Computed values

[DFT-HSE06] Zr2Si2TeSe (space group P4mm), S substituting for Se, 12.5% S: density of states within about 0.4 eV of the Fermi level = 0.133 states/eV per atom
[PBEsol+DMFT] PtCo6Rh (space group P-6m2): largest lasting moment of a d shell in the paramagnet = 0.887 μB, largest instantaneous moment of a d shell = 1.675 μB, mass enhancement of the quasiparticles = 2.222
[r2SCAN with HSE06 band edges] scheelite-type MoCaO4, interstitial molybdenum (remark: further charges may be stable): emission width at 300 K (electron capture at charge +3) = 0.59 eV
[DFT-r2SCAN] SnBaO3 (space group P2_1/c): energy above hull = 118 meV/atom, cohesive energy = 5.11 eV/atom, density = 6.67 g/cm³, formation energy with spin-orbit coupling = -2.341 eV/atom; vs measured: SnBaO3 (Pm-3m): density 7.24 g/cm³
[DFT-PBEsol] Sn3CuAu (space group P-1): volume = 21 Å³ per atom
[r2SCAN+U] CeAl2AmO6 (space group Imm2): magnetisation = 0.77 T, spin polarisation at Fermi level = 100 %
[r2SCAN+rVV10] GdNa2KBr6 (space group R3): site moments (Gd) = 6.97 μB
[r2SCAN with HSE06's shift] amorphous Si22Ge19Te59 (remark: a learned potential made the glass): refractive index at 1550 nm = 3.595
[HSE06 + spin-orbit coupling] AlIn2AsSe3 (space group Cm), electrons: highest power factor over relaxation time (with a coefficient of at least 100 microvolt per K, 600 K) = 4.3 ×10¹⁰ W/(m K² s), highest power factor over relaxation time (with a coefficient of at least 100 microvolt per K, 900 K) = 9.1 ×10¹⁰ W/(m K² s)
[DFT-r2SCAN] Nb4W5 (space group I4/mmm), +3.6% uniaxial strain along [110]: lattice constant a = 9.769 Å, lattice constant c = 3.190 Å, density = 14.10 g/cm³, mean distance to the nearest neighbour = 2.727 Å, shortest distance from Nb to its first shell of neighbours = 2.718 Å, longest distance from Nb to its first shell of neighbours = 3.370 Å
[r2SCAN shifted to the HSE06 gap] KSrScSi2O7 (space group P21/c): refractive index at long wavelengths = 1.70, electronic permittivity = 2.90, refractive index at 589 nm = 1.72, birefringence at long wavelengths = 0.030, birefringence at 589 nm = 0.032, Abbe number = 57
[DFT-PBEsol] Bi3Ba2 (space group Immm): magnetic moment = 0.0 μB per atom
[the study of doping limits (r2SCAN, against HSE06's band edges)] Cd2GeSiP4 (space group I-4): n-type doping limit below the conduction-band bottom = 0.28 eV, p-type doping limit above the valence-band top = 0.03 eV, higher doping limit = 0.28 eV
[DFT-HSE06] fcc Ag, lutetium at a substitutional site, sublattice concentration 1/27: density of states within about 0.4 eV of the Fermi level = 0.284 states/eV per atom
[HSE06+BSE] karrooite (Ti2MgO5) (space group Cmcm): binding energy of the lowest direct exciton = 0.606 eV, refractive index at 589 nm with excitons = 2.303; vs measured: refractive index 2.23 (at 589 nm, greatest principal value)
[DFT-r2SCAN] NpMgK2O6 (space group Fm-3m): reflectance (450 nm) = 26 %, reflectance (550 nm) = 20 %, reflectance (633 nm) = 17 %, reflectance (650 nm) = 18 %
[r2SCAN+rVV10] Al2Cs3P3 (space group P2_1/m): electron density of states mass = 0.50 m_e, effective density of conduction states at 300 K = 8.8e+18 per cm³, distance to the next conduction band = 0.33 eV, hole mass = 1.5 m_e, hole density of states mass = 2.7 m_e, effective density of valence states at 300 K = 1.1e+20 per cm³
[r2SCAN+rVV10] alpha-PbCsI3 (space group Pm-3m): shear modulus = 8.6 GPa, Young's modulus = 22.2 GPa, Poisson ratio = 0.30, density = 4.86 g/cm³, hydrostatic bulk modulus = 18.2 GPa, universal anisotropy index = 3.2; vs measured: PbCsI3 (Pnma): bulk modulus 14 GPa (powder, synchrotron XRD in a diamond anvil cell)
[r2SCAN+rVV10] C19H11Br2NO (space group P-1): energy above hull = 252 meV/atom, cohesive energy = 5.39 eV/atom, density = 1.90 g/cm³
[r2SCAN+rVV10 with HSE06 band edges] Ca2Sb2S5 (space group P2_1/c), interstitial antimony (remark: further charges may be stable): unpaired electrons (charge +3) = 0.00, unpaired electrons (charge +2) = 1, unpaired electrons (charge +1) = 0.00, unpaired electrons (charge 0) = 1, unpaired electrons (charge -1) = 0.00
[r2SCAN+rVV10] tetragonal InGaP2 (100) [zincblende (110)]/tetragonal CuInSe2 (110) stack: work of separation = 1.43 J/m², shortest distance across = 2.23 Å, interface dipole = 0.09 eV
[DFT-HSE06] Bi2Se3O10 (space group C2/c), Pb substituting for Bi, 1 in 4: lattice constant a = 16.33 Å, lattice constant b = 7.708 Å, lattice constant c = 8.249 Å, mean distance from the doped site to its 7 nearest neighbours = 2.626 Å, change in volume per atom = 2.377 %
[DFT-r2SCAN] Mg2Sn3S3Se2 (space group R-3m): lowest optical phonon at the zone centre (negative if imaginary) = 17.74 cm⁻¹
[DFT-r2SCAN] MoCr3Rh4 (space group I4/mmm): states at the Fermi level per eV per atom of its element (Mo 4d) = 0.94, states at the Fermi level per eV per atom of its element (Cr 3d) = 0.80, states at the Fermi level per eV per atom of its element (Rh 4d) = 0.51
[DFT-PBEsol] Ir3Mo (space group Pm-3m): phonon-limited resistivity at 300 K = 15 μΩ cm
[DFT-r2SCAN] CoLuC (space group P2_1/c): magnetic moment = 0.0 μB per atom
[r2SCAN+U] Sr6YCrB6O18 (space group R-3): electron density of states mass = 7.4 m_e, effective density of conduction states at 300 K = 5.1e+20 per cm³, distance to the next conduction band of its spin = 0.00 eV, distance to the conduction bottom of the other spin = 0.69 eV, hole mass = 20 m_e, hole density of states mass = 12 m_e
[DFT-r2SCAN] Al8Cu4Ce (space group I4/mmm): states at the Fermi level per eV per atom of its element (Ce 5d) = 0.45, states at the Fermi level per eV per atom of its element (Ce 4f) = 0.83, states at the Fermi level per eV per atom of its element (Cu 3d) = 0.068, states at the Fermi level per eV per atom of its element (Al 3p) = 0.16
[DFT-r2SCAN] Ca4GeN4 (space group P2_1/c): bulk modulus = 91 GPa
[r2SCAN+rVV10 with HSE06 band edges] AlZn2CuTe4 (space group I-42m), magnesium incorporated on the copper sublattice, optimal growth conditions for forming the defect: formation energy with Fermi level in mid gap = 0.87 eV
[r2SCAN+rVV10] NaSbSeS (space group Cc): bulk modulus = 21 GPa
[DFT-r2SCAN] Heusler AlHfCu2 (space group Fm-3m): formation energy = -0.4 eV per atom